First-principles data

| compound | symmetry | system | theory | remark | result | lab value |
|---|---|---|---|---|---|---|
| D03 Ta3W | Fm-3m | - | PBEsol + spin-orbit coupling | - | electron-phonon resistivity at 300 K 9.6 uOhm cm | - |
| CdMg₅S₅Se | P3m1 | - | DFT (PBEsol) | - | density ρ 2.789 g cm⁻³; average nearest-neighbor distance 2.463 Å; a 4.074 Å; length of lattice vector c 19.60 Å; ⟨dNN⟩ (Mg site, 4-fold coordination) 2.474 Å | - |
| LaZn₃As₃ | P6₃/mmc | - | DFT (r2SCAN) | - | hull distance 11 meV atom⁻¹; energy of cohesion 3.13 eV/atom; density ρ 5.90 g cm⁻³ | - |
| LaPt₄Al₃ | R3̄m | - | DFT (PBEsol) | - | lowest ω_opt(Γ) (< 0 if imaginary) 67.09 1/cm | - |
| Sc₂CoNiGa₁₀ | P4/mmm | - | DFT (r2SCAN) | - | optical absorption per unit volume of a small spherical particle in water between 400 and 700 nm 10 μm²/μm³; optical absorption per unit volume of a small spherical particle in water between 700 and 1350 nm 4.8 μm²/μm³ | - |
| V₂MoRu | P4/mmm | - | vdW-DF2 | - | average DOS within approximately ±0.2 eV of the Fermi level 0.600 states/eV per atom; average band velocity magnitude at EF 4.055 10⁵ m/s | - |
| Pd₄CuAs₂ | P4/mmm | - | DFT (r2SCAN) | - | Im ε_inter at ħω = 0.5 eV 45; Im ε_inter at ħω = 0.75 eV 36; Im ε_inter at ħω = 1 eV 29; Im ε_inter at ħω = 1.25 eV 25; Im ε_inter at ħω = 1.5 eV 22; Im ε_inter at ħω = 2 eV 14 | - |
| HgZn3STe3 | Amm2 | - | AM05 | doubtful: it includes the strain energy of another functional's geometry | enthalpy of formation -0.37 eV/atom | - |
| C12H6O4·2H2O | P-1 | - | r2SCAN+rVV10 shifted to the HSE06 gap | - | n(0) 1.89; ε∞ 3.59; n(589 nm) 2.02; zero-frequency electronic birefringence Δn(0) 0.855; birefringence at 589 nm 1.087; energy at which direct absorption first reaches 1 per micrometre 3.66 eV | - |
| Mg₁₄GaBi | P6̄m2 | - | r2SCAN, with independent particles | - | film extinction coefficient at 193 nm 1.58; refractive index n of the film at 193 nm 0.16 | - |
| V₃C₂N | Immm | biaxially strained by +1% in the (001) plane | DFT (PBEsol) | - | V/N 8.8 Å^3/atom | - |
| PdCuAu₄ | C2/m | - | DFT (r2SCAN) | - | reflectance at 450 nm 52 %; reflectance at 550 nm 61 %; reflectance at 633 nm 67 %; reflectance at 650 nm 68 % | - |
| ScTeBr | Pmmn | - | r2SCAN+rVV10 | - | in-plane conduction-band effective mass 1.0 m_e; m*_DOS (electrons) 2.3 m_e; NC (300 K) 8.8e+19 cm^-3; energy offset of the second conduction band from the first 0.00 eV; effective mass of a hole (m*h) 0.40 m_e; hole eff. mass (in-plane) 0.27 m_e | - |
| Y₂ScGaN₄(010) slab | C2/m | 8.1 Å thick film | DFT (r2SCAN) | - | calculated minimum vertical band gap 1.259 eV | - |
| Cs₃AuSi₄ | Pmmn | - | DFT (r2SCAN) | - | per-axis rms displacement of Cs atoms from equilibrium at 0 K 0.054 Å; per-axis rms displacement of Au atoms from equilibrium at 0 K 0.040 Å; per-axis rms displacement of Si atoms from equilibrium at 0 K 0.061 Å | - |
| Ba₂In₂O₅(010) slab | Pmm2 | terminated by a half-occupied layer of InO over O | DFT (r2SCAN) | - | outward shift δz of outer In atoms with respect to mid-slab -0.05 Å; outward shift δz of outer O atoms with respect to mid-slab 0.27 Å | - |
| Ba2AlTaO6 | R-3m | - | DFT (r2SCAN) | - | Ba phonon band center 108 1/cm; Al phonon band center 388 1/cm; Ta phonon band center 185 1/cm; O phonon band center 426 1/cm | - |
| Y₂ZnGe | P2₁/m | - | DFT (r2SCAN) | - | minimum zinc–germanium bond distance d_min 2.59 Å; minimum yttrium–germanium bond distance d_min 3.02 Å | - |
| K₃Ce₂TiSe₆ | C2/m | - | r2SCAN+rVV10 | - | energy separation to the next valence band of the same spin 0.00 eV; energy separation between the spin-up and spin-down valence-band maxima 1.48 eV | - |
| chalcopyrite ZnSiN₂ | - | - | DFT (r2SCAN) | signs depend on the cell's orientation | frequency-doubling coefficient d14 3.10 pm/V | - |
| CsPbPdCl₆ | C2 | - | r2SCAN+rVV10 | - | effective density of states at the valence band edge at 300 K 9.7e+20 cm^-3; energy separation to the next valence band of the same spin 0.36 eV; energy separation between the spin-up and spin-down valence-band maxima 0.33 eV | - |
| Sc₂S₃ | C2/m | -0.75% uniaxial strain parallel to [010] | LDA (VWN) | - | calculated energy band gap 1.00 eV | Sc2S3 (Fddd): optical gap = 2.53 eV (at an unstated temperature, by diffuse reflectance, on a powder) |
| BaNiF₄ | Cmc2₁ | Ba vacancy hopping, ion charge: 2, path: the easiest | r2SCAN+U on a learned potential's paths | - | migration energy 1.65 eV | - |
| Al2Te3 | Imm2 | on the lattice of Ga2Te3 | CAM-B3LYP | - | calculated minimum vertical band gap 4.269 eV | unstrained Al2Te3 (hexagonal, P63mc): band gap = 2.3 eV |
| CdZn₃S₄(112̄0) slab | R3m | 9.6 Å thick film | Stillinger-Weber (force field) | - | surface energy per unit area 1.08 J/m2 | - |
| MgSb | Pbca | - | r2SCAN+rVV10 | - | me* along b 0.30 m_e; effective mass of electrons along the crystallographic a axis 0.31 m_e; effective mass of electrons along the crystallographic c axis 0.67 m_e | - |
| V | Pm3̄n | - | DFT (PBEsol) | - | V/N 13.3 Å^3/atom | V (Im-3m): volume = 13.88 Å³/atom (diffraction) |
| AuSbTe | C2/c | - | r2SCAN+rVV10 | - | magnetic moment 0.00 μB/atom | - |
| hexagonal hafnium(101̄0)/wurtz-stannite Cu₂CdSiSe₄(110) | - | - | r2SCAN+rVV10 | this method failed a lab check: work of separation | separation work 2.49 J/m2 | - |
| Pu₂H₃Se | P6₃/mmc | - | DFT (r2SCAN) | - | minimum plutonium–hydrogen bond distance d_min 2.31 Å; closest H–H contact distance 2.49 Å; minimum plutonium–selenium bond distance d_min 3.03 Å | - |
| SrFe₂(SO₃)₄ | P2/m | - | r2SCAN+U | - | magnetic moment 0.00 μB/atom | - |
| Zn₃Mn₃O₈(201̄) slab | C2/m | terminated by Zn over O, from the bulk band edges | hybrid DFT (HSE06) | - | surface electron affinity χ 5.04 eV | - |